{"formula": "monoclinic ordered Y3SiTe0.5S1.5", "sg": "C2/m, monoclinic", "xc": "HSE06", "theoretical Eg (with SOC) [eV]": 0.00}
{"formula": "tetragonal ordered CuIn0.5Al0.5Te2", "sg": "I-42m, tetragonal", "case": "for T = 300 K", "xc": "r2SCAN+rVV10", "intragrain lattice thermal conductivity along a for a grain size of 100 nm [W/(m·K)]": 4.0, "lattice thermal conductivity κL of an individual 100 nm crystallite along the b axis [W/(m·K)]": 4.0, "lattice contribution to the thermal conductivity along c within one grain of size 100 nm [W/(m·K)]": 2.8}
{"formula": "scheelite CeNbO4", "xc": "r²SCAN", "tensile strain at maximum stress [%]": 20, "ideal tensile strength in the [001] direction [GPa]": 13.2}
{"formula": "rhombohedral Rb2AlTe3O12", "sg": "R-3m, rhombohedral", "xc": "r²SCAN", "plasma frequency [eV]": 0.78, "vF,rms [×10⁵ m/s]": 1.00, "product of electrical resistivity ρ and carrier mean free path λ [×10⁻¹⁶ Ω m²]": 86.7, "min. plasma freq. [eV]": 0.62, "largest principal plasma frequency [eV]": 1.03, "figure of merit ρλ along the optimal transport axis [×10⁻¹⁶ Ω m²]": 52.6}
{"formula": "Nb2Ru3Ge2", "sg": "R3m", "case": "holes", "xc": "r2SCAN+SOC", "remark": "The undoped crystal's own electrons and holes change the coefficient by 10 μV/K or more up to 10¹⁸ per cm³ at 300 K, up to 10¹⁹ at 600 K and up to 10²⁰ at 900 K, and the second set's often at heavier doping and lower temperature too. Those values, of which some even have their sign reversed, hang on the gap, and on giving electrons and holes the same relaxation time. HSE06 gives these bands a gap of 0.69 eV", "Seebeck coefficient S at T = 900 K and doping concentration 1e+18 cm⁻³ [uV/K]": -70, "Seebeck coefficient S at T = 900 K and doping concentration 1e+19 cm⁻³ [uV/K]": -30, "Seebeck coefficient S at T = 900 K and doping concentration 1e+20 cm⁻³ [uV/K]": 220, "Seebeck coefficient S at T = 900 K and doping concentration 1e+21 cm⁻³ [uV/K]": 155}
{"formula": "trigonal Ti2PTe2", "sg": "P-3m1, trigonal", "xc": "r2SCAN+rVV10", "interlayer sliding barrier [meV/Å²]": 1.54, "interlayer slip barrier (harder-to-shear interface if there are two) [meV/Å²]": 1.54}
{"formula": "MoP2O7", "sg": "P21", "xc": "r2SCAN+U", "magnetic moment [μB per atom]": 0.20}
{"formula": "tetragonal La2Ni3CuP4", "sg": "P-4m2, tetragonal", "xc": "r²SCAN", "remark": "metallic, and in good metals electrons carry most of the heat", "B/G ratio": 1.82, "speed of longitudinal sound waves [km s⁻¹]": 5.79, "transverse wave speed cT [km s⁻¹]": 3.26, "average speed of sound [km s⁻¹]": 3.63, "T_Debye [K]": 431, "minimum lattice thermal conductivity κ_min [W/(m·K)]": 1.1}
{"formula": "La4P3Br", "sg": "Cmmm", "xc": "anisotropic Eliashberg theory in r2SCAN", "anisotropic Eliashberg Tc (r2SCAN) [K]": 0.0}
{"formula": "chalcopyrite ZnGeAs2", "xc": "HSE06", "theoretical minimum direct band gap [eV]": 1.04, "theoretical Eg (with SOC) [eV]": 0.95, "observed": "band gap = 1.15 eV, band gap = 1.15 eV"}
{"formula": "polar orthorhombic HfO2", "sg": "Pca21, orthorhombic", "case": "Ti–H complex (Ti_{Hf}–H_{i})", "xc": "PBE0", "complex binding energy for (Ti_{Hf}-H_{i})^{+2} formed from Ti_{Hf}^{+1} + H_{i}^{+1} (positive if bound) [eV]": 0.19, "complex binding energy for (Ti_{Hf}-H_{i})^{+1} formed from Ti_{Hf}^{0} + H_{i}^{+1} (positive if bound) [eV]": 0.20, "complex binding energy for (Ti_{Hf}-H_{i})^{0} formed from Ti_{Hf}^{-1} + H_{i}^{+1} (positive if bound) [eV]": 0.54, "complex binding energy for (Ti_{Hf}-H_{i})^{-2} formed from Ti_{Hf}^{-1} + H_{i}^{-1} (positive if bound) [eV]": 0.00, "complex binding energy for (Ti_{Hf}-H_{i})^{-3} formed from Ti_{Hf}^{-2} + H_{i}^{-1} (positive if bound) [eV]": -0.02}
{"formula": "FeCuSb", "sg": "P4/nmm", "xc": "r²SCAN", "compression modulus [GPa]": 106}